Computed values

In experiments on CaF2 (Fm-3m) at ambient pressure, the linear thermal expansion coefficient is 19.5 10⁻⁶/K (293 K), the Grüneisen parameter is 1.83 (298 K), the heat capacity is 67.03 J/(mol K) and the standard entropy is 68.87 J/(mol K). According to PBEsol, CaF2 (space group Fm-3m) (at 16 GPa) has a lowest zone-center optical phonon frequency (negative if imaginary) of 346.0 cm^-1, an average linear CTE at 300 K of 8.965 ×10⁻⁶ K⁻¹, a Grüneisen parameter at 300 K of 1.420, a C_p(300 K) of 62.07 J/(mol K) and a standard entropy at 298.15 K of 55.89 J/(mol K).

At the PBEsol level, TlBiS2 (space group R-3m) (at 4 GPa) shows a lowest zone-center optical phonon frequency (negative if imaginary) of 54.58 cm^-1, an average linear CTE at 300 K of 11.62 ×10⁻⁶ K⁻¹, a Grüneisen parameter at 300 K of 1.402, a C_p(300 K) of 97.00 J/(mol K) and a standard entropy at 298.15 K of 168.20 J/(mol K).

According to PBEsol, NiRu (space group P4/mmm) has a lowest zone-center optical phonon frequency (negative if imaginary) of 184.8 cm^-1, an average linear CTE at 300 K of 8.643 ×10⁻⁶ K⁻¹, a Grüneisen parameter at 300 K of 2.209, a C_p(300 K) of 49.14 J/(mol K) and a standard entropy at 298.15 K of 59.92 J/(mol K).

At the PBEsol level, AuIn2 (space group Fm-3m) (at 2 GPa) shows a lowest zone-center optical phonon frequency (negative if imaginary) of 125.0 cm^-1, an average linear CTE at 300 K of 14.38 ×10⁻⁶ K⁻¹, a Grüneisen parameter at 300 K of 1.975, a C_p(300 K) of 75.72 J/(mol K) and a standard entropy at 298.15 K of 136.11 J/(mol K).

Measurements on K2O2 (Cmce) find a heat capacity of 100 J/(mol K) (298 K). At the PBEsol level, KO (space group P63/mmc) shows a lowest zone-center optical phonon frequency (negative if imaginary) of 80.77 cm^-1, a Grüneisen parameter at 300 K of 1.222, a C_p(300 K) of 2.742 k_B per atom and a standard entropy at 298.15 K of 3.807 k_B per atom.

At the PBEsol level, cubic SiP2 shows a lowest zone-center optical phonon frequency (negative if imaginary) of 168.7 cm^-1, an average linear CTE at 300 K of 7.154 ×10⁻⁶ K⁻¹, a Grüneisen parameter at 300 K of 1.146, a C_p(300 K) of 62.73 J/(mol K) and a standard entropy at 298.15 K of 57.93 J/(mol K).

At the PET-OMAD-S (machine-learned potential) level, SrGaGeH (space group P3m1) shows a lowest zone-center optical phonon frequency (negative if imaginary) of 112.6 cm^-1, an average linear CTE at 300 K of 20.52 ×10⁻⁶ K⁻¹, an in-plane (⊥ c) coefficient of linear thermal expansion at 300 K of 6.491 ×10⁻⁶ K⁻¹, a linear thermal expansion coefficient parallel to the c axis at 300 K of 48.58 ×10⁻⁶ K⁻¹, a Grüneisen parameter at 300 K of 1.612 and a C_p(300 K) of 80.16 J/(mol K).

As measured, Y (P63/mmc) has a linear thermal expansion coefficient of 10.8 10⁻⁶/K (hexagonal), a Grüneisen parameter of 0.89, a heat capacity of 25.3 J/(mol K) (hexagonal, 298 K) and a standard entropy of 44.4 J/(mol K) (α, 298 K). At the PBEsol level, hcp Y (space group P63/mmc) shows a lowest zone-center optical phonon frequency (negative if imaginary) of 89.75 cm^-1, an average linear CTE at 300 K of 7.269 ×10⁻⁶ K⁻¹, a Grüneisen parameter at 300 K of 0.677, a C_p(300 K) of 25.75 J/(mol K) and a standard entropy at 298.15 K of 44.47 J/(mol K).

According to PBEsol, ordered Si0.5Ge0.5 (space group P-3m1) has a lowest zone-center optical phonon frequency (negative if imaginary) of 72.22 cm^-1, an average linear CTE at 300 K of 3.680 ×10⁻⁶ K⁻¹, an in-plane (⊥ c) coefficient of linear thermal expansion at 300 K of 3.495 ×10⁻⁶ K⁻¹, a linear thermal expansion coefficient parallel to the c axis at 300 K of 4.051 ×10⁻⁶ K⁻¹, a Grüneisen parameter at 300 K of 0.532 and a C_p(300 K) of 21.65 J/(mol K).

At the PBEsol level, L12 ScPd3 shows a lowest zone-center optical phonon frequency (negative if imaginary) of 140.2 cm^-1, an average linear CTE at 300 K of 11.15 ×10⁻⁶ K⁻¹, a Grüneisen parameter at 300 K of 2.155, a C_p(300 K) of 98.80 J/(mol K) and a standard entropy at 298.15 K of 138.76 J/(mol K).

In the lab, LiNbO3 (R3c) shows a linear thermal expansion coefficient of 10 10⁻⁶/K (273 to 673 K, mean linear coefficient), a heat capacity of 22.9 cal/(mol K) (300 K) and a standard entropy of 85.4 J/(mol K) (hexagonal, 298 K). At the PBEsol level, ferroelectric LiNbO3 (space group R3c) shows a lowest zone-center optical phonon frequency (negative if imaginary) of 149.1 cm^-1, an average linear CTE at 300 K of 11.97 ×10⁻⁶ K⁻¹, a Grüneisen parameter at 300 K of 1.379, a C_p(300 K) of 96.60 J/(mol K) and a standard entropy at 298.15 K of 87.35 J/(mol K).

At the PET-OMAD-S (machine-learned potential) level, Hf4CN3 (space group Pm-3m) shows a lowest zone-center optical phonon frequency (negative if imaginary) of 147.0 cm^-1, an average linear CTE at 300 K of 6.156 ×10⁻⁶ K⁻¹, a Grüneisen parameter at 300 K of 1.730, a C_p(300 K) of 156.32 J/(mol K) and a standard entropy at 298.15 K of 170.56 J/(mol K).